formula & symmetry & system & measured & method & remark & result \\
\hline
Ba2NCl & No. 166 & - & - & HSE06@PBE & - & calculated direct gap E_g,dir 1.957 eV \\
thallium gallium disulfide & No. 140 & - & - & a calculation of effective masses (r2SCAN on HSE06's structure, without spin-orbit coupling) & - & averaged hole mass from the r2SCAN meta-GGA 0.83 m₀; electron density-of-states effective mass 0.39 m₀; m*_e along the lightest axis 0.17 m₀; largest principal value of the conduction-band effective mass tensor 0.61 m₀; CB to CB+1 separation ΔE at the CBM k-point 2.79 eV; DOS effective mass m_d* for holes 1.89 m₀ \\
PbCl2-type thorium disulfide & No. 62 & - & formation enthalpy = -626.3 kJ/mol, or -2.164 eV/atom (298 K) & HSEsol & - & formation energy -2.3 eV per atom \\
PtNaCs2H5 & No. 123 & - & - & r2SCAN+rVV10 & - & formation energy -0.4 eV per atom \\
Cs2As3 & No. 69 & - & - & PBE & - & formation energy -0.5 eV per atom \\
KScTe2 & R-3m & - & - & LAK & without LO-TO splitting & highest phonon wavenumber at q = 0 (without LO–TO splitting) 228 cm⁻¹ \\
IrV6Si & No. 200 & - & - & r2SCAN & - & cell volume per atom 13 Å³ per atom \\
ZnHgAsO4 & No. 2 & - & - & r2SCAN+rVV10 & - & formation energy -1.3 eV per atom \\
HgCaO2 & No. 166 & - & - & PBEsol & - & min. optical phonon freq. at Γ (imag. as negative) 115.0 cm⁻¹; ⟨ε_∞⟩ 4.277; lattice thermal conductivity at room temperature, averaged over x, y and z 15.45 W/m-K; lattice thermal conductivity perpendicular to the c axis at room temperature 13.19 W/m-K; lattice thermal conductivity κ_L along c at room temperature 19.97 W/m-K; orientation-averaged phonon thermal conductivity at room temperature for isotopically pure material 15.72 W/m-K \\
Rh3Ag & No. 221 & - & - & rSCAN & doubtful: it includes the strain energy of another functional's geometry & formation energy 0.3 eV per atom \\
ULi4O5 & No. 87 & no spin & - & r2SCAN & - & cell volume per atom 10 Å³ per atom \\
cuprite (cuprous oxide) & - & at 16 GPa & - & PBEsol & - & min. optical phonon freq. at Γ (imag. as negative) 49.65 cm⁻¹ \\
RbCl & Pm-3m & - & - & the Bethe-Salpeter equation (on r2SCAN's bands) & - & lowest singlet exciton binding energy from the Bethe–Salpeter equation 0.837 eV; E(first bright exciton) − E(S_1) 0.000 meV; offset above S_1 of the lowest singlet exciton that is not optically dark 0.000 meV; total oscillator strength of the lowest bright exciton 11.63 per nm³; oscillator strength f of the lowest-energy bright exciton, maximized over light polarization 11.6 per nm³; exciton singlet–triplet splitting 157.5 meV \\
antifluorite Li2S & Fm-3m & - & highest zone-centre phonon = 373 cm⁻¹ (powder, Raman spectroscopy) & PBE & without LO-TO splitting & highest phonon wavenumber at q = 0 (without LO–TO splitting) 371 cm⁻¹ \\
wurtzite aluminum nitride & No. 186 & at 8 GPa & - & PBEsol & - & volume change -3.638 % \\
Nb3CeO9 & No. 12 & - & - & r2SCAN & - & crystal density 5.99 g/cm^3; decomposition energy (negative if stable) 4 meV per atom; E_coh 6.87 eV per atom \\
Ba2TeO5 & No. 15 & - & - & r2SCAN & - & magnetic moment per atom 0.0 Bohr magnetons per atom \\
LaBa2N2Cl & No. 7 & - & - & r2SCAN+rVV10 & - & formation energy -1.6 eV per atom \\
RuZr2C & No. 194 & - & - & r2SCAN & - & min. optical phonon freq. at Γ (imag. as negative) 55.34 cm⁻¹ \\
SnGe & F-43m & +3% biaxial strain in the (001) plane, other dimensions held & - & SCAN & - & average DOS within approximately ±0.2 eV of the Fermi level 0.062 states/eV per atom \\
spinel manganese dioxide & - & - & MnO2 (pyrolusite, P42/mnm): formation enthalpy = -520 kJ/mol (298 K) & PBE+U & - & formation energy -1.7 eV per atom \\
rhombohedral potassium niobate & - & -0.75% biaxial strain in the (0001) plane & - & PBEsol & doubtful & orientationally averaged effective hole mass (harmonic average) 1.461 m₀ \\
BiSbSe3 & No. 160 & nanosheet, 2 layers & - & PBE+D3(BJ) & - & cleavage energy 0.4 J m⁻² \\
Zn3MgTe4 & No. 215 & - & - & PBEsol & - & formation energy -0.5 eV per atom \\
Pt3La4 & No. 220 & - & - & PBEsol & - & crystal density 10.36 g/cm^3; DOS(E_F) 1.10 per eV per atom \\
monoclinic sodium cobalt silicate & - & - & Na2CoSiO4 (phase not stated): ordered moment = 2.7 μB (for Co, 1.2 K) & r2SCAN & - & largest atom-resolved magnetic moment 2.43 μ_B; saturation magnetic polarisation J_s 0.00 T; energy change from FM to the most stable non-FM ordering -1 meV per magnetic atom \\
cubic spinel cadmium chromite & - & - & volume = 11.34 Å³/atom (diffraction) & r2SCAN+U & - & cell volume per atom 11 Å³ per atom \\
AuSCl & No. 14 & - & - & r2SCAN+D4 & without LO-TO splitting & highest phonon wavenumber at q = 0 (without LO–TO splitting) 378 cm⁻¹ \\
PdSeS & P21 & - & - & r2SCAN+rVV10 & - & magnetic moment per atom 0.0 Bohr magnetons per atom \\
Rh3Bi2S2 & C2/m & - & - & r2SCAN & - & crystal density 9.34 g/cm^3; decomposition energy (negative if stable) 11 meV per atom; E_coh 4.25 eV per atom; DOS(E_F) 0.30 per eV per atom \\
thallium hexachlorostannate & No. 225 & - & - & r2SCAN+rVV10, averaged at 300 K & - & mean hole effective mass m_h* 1.53 m₀ \\
diniobium carbide & No. 164 & - & - & PBE & - & cell volume per atom 14 Å³ per atom \\